Experiment gives ZrO2 (P21/c) a = 5.145, b = 5.208 Å (monoclinic (baddeleyite), on the paper's own axes) and a density of 5.826 g/cm³ (baddeleyite). HSE06 predicts that monoclinic ZrO2 (P21/c) has an a of 5.153 Å, a unit cell dimension b of 5.202 Å, a c of 5.324 Å, a volumetric mass density of 5.816 g/cm^3, an avg. NN distance rNN of 2.083 Å and a conventional-cell β of 99.55 °. PET-MAD-S 1.6 (machine-learned potential) gives AuRhO2 (P63/mmc) a lowest q = 0 optical phonon frequency ν_opt (minus sign if imaginary) of 49.98 cm-1, an average lattice thermal conductivity at 300 K of 76.65 W/(m·K), a κL (⊥ c, 300 K) of 81.56 W/(m·K), a c-axis lattice thermal conductivity at 300 K of 66.82 W/(m·K) and a κl,avg (300 K, no isotope scattering) of 76.76 W/(m·K). r2SCAN+rVV10 predicts that Rb4CrSe4 (#137) has an energy above the convex hull of 3 meV atom⁻¹, a cohesive energy per atom of 3.15 eV per atom and a volumetric mass density of 3.71 g/cm^3. MS-PBEl gives KTlSeS (Ima2) (+0.75% uniaxial strain along [010]) an atomic volume of 30.2 Å³/atom. r2SCAN gives MgZr2Ir5B2 (#127) an absorption cross section per particle volume (C_abs/V) for a small sphere immersed in water, 400 to 700 nm of 10 μm²/μm³ and an absorption cross section per particle volume (C_abs/V) for a small sphere immersed in water, 700 to 1350 nm of 3.9 μm²/μm³. r2SCAN+rVV10 gives tetragonal molybdenum monoboride (001) deposited on tetragonal zinc indium telluride (100) a shortest nearest-neighbor distance across the interface of 2.12 Å and a potential step due to the interface dipole of -0.376 eV. r2SCAN gives Sc2Ni2Rh4P (I4/mmm) a Re(ε) at 633 nm of -1.9 and an absorptive part ε2 of the complex permittivity for 633 nm light of 29. r2SCAN+rVV10, against HSE06's band edges predicts that the Cl interstitial (Cl(i)) in MgCdGe2As4 (#82) has a donor level below the CBM of 0.31 eV, an energy of the defect's acceptor level (E_VBM = 0) of 1.01 eV and an ionisation energy of the defect's deepest level with respect to the closer band edge of 0.31 eV. r2SCAN+U+rVV10 gives Mn(CO3)(SO4) (#11) a maximum spin moment within an atomic sphere of 2.76 μ_B. r2SCAN predicts that Fe3Al8 (#15) has an average energy of a set of vacancies of 1.30 eV. HSE06+SOC gives electron transport in AuAlTe (#12) a Seebeck coefficient (1e+18 cm⁻³ doping, 900 K) of -16 μV/K, a Seebeck coefficient (1e+19 cm⁻³ doping, 900 K) of -17 μV/K, a Seebeck coefficient (1e+20 cm⁻³ doping, 900 K) of -28 μV/K and a Seebeck coefficient (1e+21 cm⁻³ doping, 900 K) of -68 μV/K. r2SCAN+SOC predicts that BaCo(PO4)2 (#148) has an orbital moment μL of Co for spins parallel to [0.04 1 0.51] of 0.019 μ_B and an orbital moment μL of Co for spins parallel to [−0.56 1 −0.10] of 0.042 μ_B. r2SCAN+rVV10 with HSE06 band edges predicts that the cubic strontium fluoride (110)/rhombohedral RbLaO2(10-14) heterointerface has a VBO (SrF2 relative to RbLaO2) of -3.68 eV and a CBO (SrF2 relative to RbLaO2) of 0.650 eV. Measurements on Sr2SnSe5 (P21212) find a = 12.028, b = 16.541, c = 8.611 Å (293 K, diffraction, on the paper's own axes). PBE gives Sr2SnSe5 (P21212) an a of 12.234 Å, a unit cell dimension b of 16.798 Å and a c of 8.738 Å. HSE06+D3(BJ) predicts that HfSnSe4 (#164) (1:1 superlattice) has a calculated energy band gap of 1.13 eV. r2SCAN gives Cu2ZnO4 (#227) a magnetic moment on the copper atom of 1.03 μ_B, a magnetic moment on the zinc atom of 0.06 μ_B and a magnetic moment on the oxygen atom of 0.45 μ_B.